Simulation summary

BaNiNpS₃ [Cmcm, no. 63] | r2SCAN meta-GGA | calculated energy band gap 0.12 eV
a-Al–N–O (42.9 at.% Al, 14.3 at.% N and 42.9 at.% O), chlorine incorporated on the nitrogen site, mean over sites, Fermi level at the valence band's top, against Cl2 molecules and N2 molecules | HSE06 hybrid DFT (remark: this method failed its lab check in oxides; a learned potential made the glass; the carrier often lies away from the defect) | formation energy in charge state +1 0.06 eV | formation energy in charge state 0 3.35 eV
CoNi₅O₈ [F4̄3m, no. 216], +2% biaxial strain in the (111) plane | r2SCAN meta-GGA | calculated energy band gap 0.00 eV
TiTa₂Ge₆ [C222, no. 21] | BEEF-vdW | E_form -0.25 eV/atom
LaGdO₂Br₂ [P4mm, no. 99] | r2SCAN+rVV10 | net spin moment 0.00 μB per atom
Ni₇Pt₅ [P1, no. 1] | r2SCAN meta-GGA | V/N 12.9 Å3/atom
La₂Zr₂O₅Te₂(101) [I4/mmm, no. 139], 4.1 Å film | DFT (PBEsol) | surface energy per unit area 0.72 J/m^2
B11 ZrAg | OFR2 | unit-cell edge length a 3.458 Å | cell parameter along the c axis 6.569 Å [experiment: a = 3.468, c = 6.603 Å (diffraction)]
CaAgSn₃ [Cm, no. 8] | r2SCAN meta-GGA | 400–700 nm absorption cross section per volume of a sphere in water in the small-particle limit 11 μm²/μm³ | 700–1350 nm absorption cross section per volume of a sphere in water in the small-particle limit 3.9 μm²/μm³
La₂Se₃ [Pnma, no. 62] | r2SCAN+rVV10 shifted to the HSE06 gap | long-wavelength refractive index 2.79 | ε∞ 7.80 | index of refraction at 589 nm 3.21 | Δn(λ → ∞) 0.049 | 589 nm birefringence 0.086 | E_onset (direct absorption, α = 1/μm) 1.83 eV
Rb₄KF₆ [R3̄c, no. 167] | HSE06 hybrid DFT | calculated Eg (one spin channel) 8.53 eV
lanthanum fluoride selenide (101̄0) [P6₃/mmc] deposited on silicon(110) [Fd3̄m] | r2SCAN+rVV10 with HSE06 band edges | valence band offset (film relative to the substrate) -1.28 eV | conduction band offset (film relative to the substrate) 0.0524 eV